C3NH5Br, sheet | HSE06 (remark: doubtful) | hole mass (harmonic mean over directions): 4.549 m_e
YScAg4 (Cmmm) | r²SCAN | density of states within about 0.2 eV of the Fermi level: 0.385 states/eV per atom | Drude plasma energy (mean over directions): 4.079 eV | resistivity times mean free path, ρλ (mean over directions): 18.52 10⁻¹⁶ Ω m²
MnCo4Ga3 (R-3m), -3.6% (0001) biaxial strain | PBEsol | density of states within about 0.2 eV of the Fermi level: 0.515 states/eV per atom | spin polarisation near the Fermi level: 51.46 % | largest spin moment on one atom: 2.743 μB | energy relative to the unstrained cell: 42.04 meV/atom | mean in-plane stress, positive in tension: -17.08 GPa
Mg8Au3Sn2 (Cmmm) | r²SCAN | permittivity at 633 nm (ε1): -4.1 | permittivity at 633 nm (ε2): 16
La2MgO4 (I4/mmm) | r²SCAN | electronic permittivity: 4.52 | ionic permittivity: 41.0 | refractive index: 2.13 | birefringence: 0.114 | reflectance below the gap: 0.130 | electronic polarisability: 12.2 Å³ per formula unit
Sc3BiSeTe5 (Cm), +1% (100) biaxial strain | rVV10 | energy relative to the unstrained cell: 1.500 meV/atom | mean in-plane stress, positive in tension: 0.756 GPa
Ta2WFe (Fm-3m) | r²SCAN | electrons per atom (filled shells, Ta 5d): 4.0 | band centre from the Fermi level (filled shells, Ta 5d): -2.55 eV | electrons per atom (filled shells, W 5d): 5.2 | band centre from the Fermi level (filled shells, W 5d): -2.30 eV | electrons per atom (filled shells, Fe 3d): 6.8 | band centre from the Fermi level (filled shells, Fe 3d): -2.00 eV
TaVGa2 (Amm2), (001) in-plane biaxial strain of +1.6%, no out-of-plane cell relaxation | WC | calculated band gap: 0.00 eV
columbite titanium dioxide, fluorine replacing oxygen | r2SCAN with HSE06 band edges (remark: further charges may be stable) | zero phonon line (hole capture at charge 0): 3.77 eV | relaxation energy (hole capture at charge 0): 0.68 eV | mean phonon energy (hole capture at charge 0): 84 meV | lower bound on the Huang Rhys factor (hole capture at charge 0): 8.1 | classical barrier to nonradiative capture (hole capture at charge 0): 3.49 eV | emission peak if radiative (hole capture at charge 0): 3.09 eV
CoAuO2 (P6_3/mmc) | HSE06 | calculated band gap: 1.45 eV
Cu6Al19Se32 (P-42m) | r²SCAN | density: 4.26 g/cm³ | energy above competing phases: 6 meV/atom | cohesive energy: 3.91 eV/atom | states at Fermi level: 0.25 per eV per atom
Er3CuGeS7 (P6_3) | r²SCAN | rms displacement at 298 K (S, c): 0.095 Å | rms displacement at 298 K (S, perpendicular to c): 0.086 Å
RaCe2CoS5 (I4/mcm) | r²SCAN | formation energy: -2.01 eV per atom
GaAl3P4 (Pmm2), (100) in-plane biaxial strain of +1.5%, no out-of-plane cell relaxation | GAM | lowest optical phonon at the zone centre (negative if imaginary): 115.3 cm⁻¹ | mean electronic relative permittivity: 7.892 | long-wavelength refractive index (mean over directions): 2.809
Dy2B4C (Immm) | r²SCAN | unscreened plasma energy of free electrons: 4.45 eV | least unscreened plasma energy over polarisations: 3.73 eV | lowest plasmon: 18.58 eV | plasmonic quality −ε1/ε2 at 633 nm: 0.17 | sunlight absorbed by an opaque piece: 49 % | daylight through a 10 nm film: 42 %
NiPtCu (P4/nmm) | r²SCAN | site moments (Ni): 0.88 μB | site moments (Pt): 0.15 μB
C14H12CoN4 (C2/c) | r2SCAN+rVV10 | mean Bader charge (Co): 1.27 e | mean Bader charge (C): 0.12 e | mean Bader charge (N): -0.86 e | mean Bader charge (H): 0.04 e
Pd2Au2AgCu2 (C2/m), neutral palladium vacancy, supercell of 28 atoms | r²SCAN | density of states within about 0.4 eV of the Fermi level: 0.294 states/eV per atom
β-PbO2 (P42/mnm), (100) surface, 7.5 Å film | PBEsol | calculated band gap: 0.54 eV [experiment: bulk PbO2 (β, P42/mnm): optical gap = 1.7 eV]
GaAl2N3 (P63mc), +1% biaxial strain in the (0001) plane, other dimensions held | HSE06 | calculated band gap: 4.46 eV [experiment: GaAl2N3 (alloy, P63mc): band gap = 4.87 eV (film, optical transmittance and reflectance)]
Zn3PBrI2 (Pm) | rMGGAC | mean electron effective mass: 0.31 electron masses
Y2AgO2 (I4/mmm) | r²SCAN | wavelength (dip in reflectance): 550 nm | reflectance (dip in reflectance): 21 %
RbAuI3 (C2/m), lattice parameters and atomic positions from r2SCAN+rVV10 | B3LYP (remark: it relaxed far from the starting structure) | calculated band gap: 1.18 eV [experiment: band gap = 1.11 eV (distorted double perovskite, monoclinic, powder absorption spectroscopy)]
BaAl4O7 (C2/c) | r²SCAN | nearest neighbours (Al–O): 1.72 Å | nearest neighbours (Ba–O): 2.73 Å